Calculated properties

Calculations on Cu2MnCr3S8 (space group Pmna) with DFT (r2SCAN) yield a ΔE_hull of 0.0 meV/atom, a cohesive energy (E_coh) of 4.10 eV atom⁻¹, a density of states at the Fermi level of 0.33 per eV per atom, a Sommerfeld constant without mass enhancement of 11.1 mJ/(mol K²) and a crystallographic density Dx of 4.14 g/cm³.
Calculations on BaSrZn2In2 (space group P-3m1) with DFT (r2SCAN) yield a ΔE_hull of 34 meV/atom, a cohesive energy (E_coh) of 2.36 eV atom⁻¹, a density of states at the Fermi level of 0.37 per eV per atom, a Sommerfeld constant without mass enhancement of 5.22 mJ/(mol K²) and a crystallographic density Dx of 5.58 g/cm³.
With DFT (r2SCAN), we obtain for Cd16Au7Na6 (space group Fm-3m, #225) a ΔE_hull of 0.0 meV/atom, a cohesive energy (E_coh) of 1.90 eV atom⁻¹, a density of states at the Fermi level of 0.35 per eV per atom, a Sommerfeld constant without mass enhancement of 23.8 mJ/(mol K²), a crystallographic density Dx of 8.68 g/cm³ and a ΔHf (incl. SOC) of -0.262 eV atom⁻¹.
Calculations on ScTi2Ir3 (space group P4/mmm) with DFT (r2SCAN) yield a ΔE_hull of 19 meV/atom, a cohesive energy (E_coh) of 6.79 eV atom⁻¹, a density of states at the Fermi level of 0.66 per eV per atom, a Sommerfeld constant without mass enhancement of 9.36 mJ/(mol K²), a crystallographic density Dx of 12.8 g/cm³ and a ΔHf (incl. SOC) of -0.985 eV atom⁻¹.
With DFT (r2SCAN), we obtain for CrAlMgS4 (space group Imma, #74) a 50 K vibrational entropy of 7.0 J/(mol K), a 100 K vibrational entropy of 33.6 J/(mol K), a 200 K vibrational entropy of 102.2 J/(mol K), a 298 K vibrational entropy of 158.9 J/(mol K), a 600 K vibrational entropy of 271.6 J/(mol K) and a 1000 K vibrational entropy of 358.4 J/(mol K).
Calculations on Al2CuMg3Gd3 (space group P-62m, #189) with DFT (r2SCAN) yield a ΔE_hull of 22 meV/atom, a cohesive energy (E_coh) of 3.42 eV atom⁻¹, a density of states at the Fermi level of 0.42 per eV per atom, a Sommerfeld constant without mass enhancement of 8.91 mJ/(mol K²) and a crystallographic density Dx of 5.23 g/cm³.
Calculations on Rh2OS2 (space group Pbcn, #60) with PET-MAD, harmonic, at constant volume, on a structure that the potential relaxed and DFT didn't yield a MLIP harmonic CV(298 K) of 103.0 J/(mol K).
With DFT (r2SCAN), we obtain for Ag3Pd6Mg (space group P21/m, #11) a ΔE_hull of 21 meV/atom, a cohesive energy (E_coh) of 3.71 eV atom⁻¹, a density of states at the Fermi level of 0.49 per eV per atom, a Sommerfeld constant without mass enhancement of 11.6 mJ/(mol K²) and a crystallographic density Dx of 10.44 g/cm³.
With DFT (r2SCAN), we obtain for Fe2Co5 (space group C2/m) a ΔE_hull of 11 meV/atom, a cohesive energy (E_coh) of 4.82 eV atom⁻¹, a density of states at the Fermi level of 0.70 per eV per atom, a Sommerfeld constant without mass enhancement of 11.62 mJ/(mol K²) and a crystallographic density Dx of 8.59 g/cm³.
With PBEsol+DMFT, we obtain for Nb2S (space group P4/nmm, #129) (under uniaxial strain of +2% in the [110] direction) an electronic heat capacity coefficient of 5.832 mJ/(mol K²).
Calculations on BaSrPt10 (space group Pmmm) with DFT (r2SCAN) yield a ΔE_hull of 1 meV/atom, a cohesive energy (E_coh) of 5.64 eV atom⁻¹, a density of states at the Fermi level of 0.52 per eV per atom, a Sommerfeld constant without mass enhancement of 14.8 mJ/(mol K²), a crystallographic density Dx of 15.82 g/cm³ and a ΔHf (incl. SOC) of -0.553 eV atom⁻¹.
With DFT (r2SCAN), we obtain for Zn3Pd12Cr (space group P4/mmm, #123) a ΔE_hull of 32 meV/atom, a cohesive energy (E_coh) of 3.85 eV atom⁻¹, a density of states at the Fermi level of 1.03 per eV per atom, a Sommerfeld constant without mass enhancement of 38.7 mJ/(mol K²) and a crystallographic density Dx of 10.86 g/cm³.
With DFT (r2SCAN), we obtain for Hf3Ti (space group Pmm2) a ΔE_hull of 43 meV/atom, a cohesive energy (E_coh) of 5.91 eV atom⁻¹, a density of states at the Fermi level of 0.69 per eV per atom, a Sommerfeld constant without mass enhancement of 6.52 mJ/(mol K²), a crystallographic density Dx of 11.45 g/cm³ and a ΔHf (incl. SOC) of 0.034 eV atom⁻¹.
Calculations on CuPt5Co4 (space group P4/mmm, #123) with PBEsol+DMFT yield an electronic heat capacity coefficient of 169.5 mJ/(mol K²).
With PBEsol+DMFT, we obtain for PtNbSe2Te2 (space group P-3m1, #164) an electronic heat capacity coefficient of 8.376 mJ/(mol K²).
With r²SCAN+U, harmonic, we obtain for tetragonal MoSrO4 (element: Sr) an upper limit over lower limit of the lowest-frequency gap in the r2SCAN+U phonon spectrum (set to 1 without a gap) of 1.07, a zero-point energy (r2SCAN+U) of 66.9 meV/atom, a vibrational entropy at 298 K (r2SCAN+U) of 135.0 J/(mol K), a mean strontium vibration frequency ⟨ω⟩ at the r²SCAN+U level of 135 1/cm, a r2SCAN+U mean force constant of Sr of 107 N/m and a r2SCAN+U rms vibrational amplitude of Sr per Cartesian direction at 0 K of 0.0404 Å. When it is measured, the standard entropy is 30.8 cal/(mol K) (298 K).
With DFT (r2SCAN), we obtain for L21 GaMnRu2 a ΔE_hull of 0.0 meV/atom, a cohesive energy (E_coh) of 5.00 eV atom⁻¹, a density of states at the Fermi level of 0.43 per eV per atom, a Sommerfeld constant without mass enhancement of 4.08 mJ/(mol K²) and a crystallographic density Dx of 10.25 g/cm³.
With r²SCAN+rVV10, we obtain for CaIn2Se4 (space group Cccm) a 50 K vibrational entropy of 44.8 J/(mol K), a 100 K vibrational entropy of 115.5 J/(mol K), a 200 K vibrational entropy of 217.0 J/(mol K), a 298 K vibrational entropy of 282.8 J/(mol K), a 600 K vibrational entropy of 401.8 J/(mol K) and a 1000 K vibrational entropy of 490.7 J/(mol K).
With r²SCAN+rVV10, we obtain for Zr2Br3Cl3 (space group P-62m) a 50 K vibrational entropy of 53.6 J/(mol K), a 100 K vibrational entropy of 126.4 J/(mol K), a 200 K vibrational entropy of 236.0 J/(mol K), a 298 K vibrational entropy of 308.8 J/(mol K), a 600 K vibrational entropy of 444.0 J/(mol K) and a 1000 K vibrational entropy of 544.8 J/(mol K).
Calculations on CrNi2Se4 (space group P-1, #2) with DFT (r2SCAN) yield a ΔE_hull of 56 meV/atom, a cohesive energy (E_coh) of 3.75 eV atom⁻¹, a density of states at the Fermi level of 0.38 per eV per atom, a Sommerfeld constant without mass enhancement of 6.23 mJ/(mol K²) and a crystallographic density Dx of 6.30 g/cm³.
Calculations on Ho2O2S (space group P-3m1, #164) with DFT (r2SCAN) yield a 50 K vibrational entropy of 9.0 J/(mol K), a 100 K vibrational entropy of 33.0 J/(mol K), a 200 K vibrational entropy of 82.0 J/(mol K), a 298 K vibrational entropy of 120.5 J/(mol K), a 600 K vibrational entropy of 200.0 J/(mol K) and a 1000 K vibrational entropy of 262.0 J/(mol K).
Calculations on AmNp2O6 (space group P-3m1, #164) with DFT (r2SCAN) yield a ΔE_hull of 4 meV/atom, a cohesive energy (E_coh) of 6.63 eV atom⁻¹, a density of states at the Fermi level of 0.82 per eV per atom, a Sommerfeld constant without mass enhancement of 17.37 mJ/(mol K²), a crystallographic density Dx of 11.39 g/cm³ and a ΔHf (incl. SOC) of -3.550 eV atom⁻¹.
With PBEsol+DMFT, we obtain for Ru2SrAs2 (space group I4/mmm, #139) an electronic heat capacity coefficient of 4.450 mJ/(mol K²). When it is measured, the Sommerfeld coefficient is 4.1 mJ/(mol K²) (below 8 K, from the heat capacity, on a polycrystal).
Calculations on Hf2S (space group P63/mmc, #194) with DFT (r2SCAN) yield a ΔE_hull of 0.0 meV/atom, a cohesive energy (E_coh) of 6.40 eV atom⁻¹, a density of states at the Fermi level of 0.37 per eV per atom, a Sommerfeld constant without mass enhancement of 2.61 mJ/(mol K²), a crystallographic density Dx of 11.11 g/cm³ and a ΔHf (incl. SOC) of -1.170 eV atom⁻¹. Measurements on it find a density of 11 g/cm³ (x-ray).